First-principles data

Sr2CoNbO6 (No. 225), temperature: 300 K
functional: r²SCAN+U
phonon frequency below which 50% of the heat is carried: 136 cm^-1
phonon frequency below which 90% of the heat is carried: 355 cm^-1

RbTiI3 (No. 1)
functional: r²SCAN+U+rVV10
Rb 4p PDOS per atom integrated over occupied states: 6.0
barycentre of the filled part of the Rb 4p band referenced to the valence band edge E_v: -11.49 eV
Ti 3d PDOS per atom integrated over occupied states: 2.7
barycentre of the filled part of the Ti 3d band referenced to the valence band edge E_v: -1.16 eV
I 5p PDOS per atom integrated over occupied states: 5.5
barycentre of the filled part of the I 5p band referenced to the valence band edge E_v: -2.76 eV

Ca2Cd2SiGe (Imma)
functional: r2SCAN
highest Γ-point phonon frequency of the simulation cell: 245.3 cm^-1
mixing energy relative to CaCdGe and CaCdSi in the P4/nmm structure: 0.157 meV per atom

YN (No. 194)
functional: r²SCAN with spin–orbit coupling
intrinsic electron or hole concentration at 600 K: 8e+14 per cm³
intrinsic electron or hole concentration at 900 K: 5.7e+16 per cm³

Ti2MoRu (P4/mmm), 99Ru Mössbauer spectrum
functional: r2SCAN
Ru Mössbauer shift δ (w.r.t. Ru metal): 0.06 mm/s
nuclear quadrupole coupling constant of ruthenium: 0.24 mm/s
EFG V_zz (Ru): 3.05 ×10²¹ V/m²
electric field gradient asymmetry η at the ruthenium nucleus: 0.00

Rh2O3(II)-type Ga2O3, Si(Ga)
functional: r²SCAN with HSE06 band edges
ε(0/+1) − E_v: 4.28 eV
donor ionization energy (0/+1): 0.01 eV
experiment: Ga2O3 (β, C2/m): defect level below the conduction band = 30 meV (for Si, donor, low donor concentration limit, approximate, temperature-dependent Hall effect), defect level below the conduction band = 30 meV (for Si, donor, Ga site, temperature-dependent Hall effect)

Ge2Te3 (No. 162)
functional: HSE06
mean density of states in a window of roughly ±0.2 eV centred on E_F: 0.305 states/eV per atom

BaSrHfZrO6 (No. 4), conduction electrons
functional: r²SCAN with spin–orbit coupling
thermoelectric power (TEP) at 600 K with doping of 1e+18 per cubic centimetre: -614 μV/K
thermoelectric power (TEP) at 600 K with doping of 1e+19 per cubic centimetre: -418 μV/K
thermoelectric power (TEP) at 600 K with doping of 1e+20 per cubic centimetre: -235 μV/K
thermoelectric power (TEP) at 600 K with doping of 1e+21 per cubic centimetre: -101 μV/K

Ta4Fe2Al (10-11) (No. 191)
functional: r2SCAN
specific surface energy: 2.71 J m⁻²

alpha-VIr, +2.4% axial strain along [010] at fixed cross-section
functional: r2SCAN
mean NN distance: 2.505 angstrom
distance from iridium to the closest atom in its first coordination shell: 2.667 angstrom
longest Ir–neighbour distance in the first coordination sphere: 3.000 angstrom

Hf2Zr2Nb3N7 (C2/m), (100) surface, 9.9 Å film
functional: PBEsol
work function φ: 3.15 eV

RbSnH2 (C2), on the lattice of RbGeH2
functional: r2SCAN
lowest ω_opt(Γ) (< 0 if imaginary): 48.74 cm^-1
one-third of the trace of the high-frequency dielectric tensor: 3.930
n_∞ (orientational average): 1.982

LuInSe2 (No. 160)
functional: r2SCAN
volume per atom: 27.6 Å³ per atom

Y4IrAg3 (No. 123)
functional: r²SCAN+rVV10
volume per atom: 22.5 Å³ per atom

CdZnTe2 (No. 160)
functional: GW (G0W0@r²SCAN)
computed smallest valence-to-conduction band separation at the same k-point: 1.94 eV
VBM quasiparticle weight Z: 0.78
QP weight at the CBM: 0.80
computed band gap in the presence of spin-orbit coupling: 1.67 eV
computed lowest direct bandgap including spin-orbit interaction: 1.67 eV

Pd6As2Se (No. 12)
functional: r2SCAN
interband contribution to ε_2 at 3 eV: 11
interband contribution to ε_2 at 5 eV: 6.5

PtO2N2 (No. 166)
functional: r²SCAN+rVV10
hole effective mass in the ab plane: 2.8 m0

In5Mo6O19 (No. 150)
functional: r2SCAN
E_f: -1.96 eV atom⁻¹

In2BAs3 (P3m1), Ga substituting for In (site 4 of 4), 1 in 16
functional: r²SCAN+rVV10
substitution energy E_sub: -0.43 eV

Mn(SO4)2·2H2O (No. 2)
functional: r²SCAN+U+rVV10
spin splitting between the valence band edges: 0.07 eV
fully spin-polarised energy range at the bottom of the conduction band: 0.83 eV

Mg3Pd2In2 (R-3m)
functional: r2SCAN
remark: metallic, and in good metals electrons carry most of the heat
Pugh's ratio B/G: 2.75
longitudinal sound velocity v_L: 4.21 km/s
S-wave velocity V_S: 2.08 km/s
mean sound speed: 2.34 km/s
characteristic Debye temperature Θ: 260 K
amorphous limit of the lattice thermal conductivity: 0.65 W/mK

LaFI2 (P63/mmc), sheet, 1 layer
functional: rev-vdW-DF2
surface ionization energy: 6.59 eV

CuAl2/Ge(001) stack
functional: r²SCAN with HSE06 band edges
remark: this method failed its lab check
electron Schottky barrier: 0.56 eV
hole Schottky barrier: 0.10 eV

thortveitite-type Ca2As2O7, conduction electrons
functional: HSE06 with spin–orbit coupling
maximum PF/τ at room temperature: 3.0 ×10¹⁰ W/(m K² s)
maximum PF/τ at 600 K: 8.1 ×10¹⁰ W/(m K² s)
maximum PF/τ at 900 K: 14 ×10¹⁰ W/(m K² s)

La3Ni2 (No. 12)
functional: r2SCAN
incompressibility: 41 GPa

C17H17ClN2O3 (No. 2)
functional: r²SCAN+rVV10
formation energy relative to the convex hull: 246 meV per atom
cohesive energy (E_coh): 4.93 eV atom⁻¹
theoretical density: 1.48 g/cm^3

ZrV8W3 (No. 156)
functional: r2SCAN
plasma frequency: 3.02 eV
rms band velocity at the Fermi level: 3.12 ×10⁵ m/s
resistivity–mean free path product (ρλ): 17.4 ×10⁻¹⁶ Ω m²
minimum plasma frequency: 2.06 eV
ħω_p (max): 3.40 eV
ρ × λ (best axis): 14.0 ×10⁻¹⁶ Ω m²

YRh4B4 (P42/nmc)
functional: linear response in PBEsol
EPC constant λ: 1.02
experiment: electron–phonon coupling constant = 0.69 (by McMillan's formula, from Tc and Debye temperature)

Immm V3B4(001) on P-6m2 WC(10-10)
functional: r²SCAN+rVV10
work of separation W_sep: 7.05 J m⁻²
minimum atom–atom distance between film and substrate: 2.12 angstrom
contact potential difference: -1.14 eV

MoWGe4 (Cmmm)
functional: PET-MAD-S 1.6 (machine-learned potential)
volume per atom: 15.0 Å³ per atom

Hf0.9P0.1O2.05 in contact with 3C-SiC
functional: r²SCAN with hybrid band edges
remark: a learned potential made the glass; this method failed its lab check
electron tunneling barrier: 2.408 eV
hole tunneling barrier: 1.769 eV

CuNiF5 (No. 2)
functional: r²SCAN+U
remark: has imaginary modes; without LO-TO splitting
highest Γ-point phonon frequency: 657 cm^-1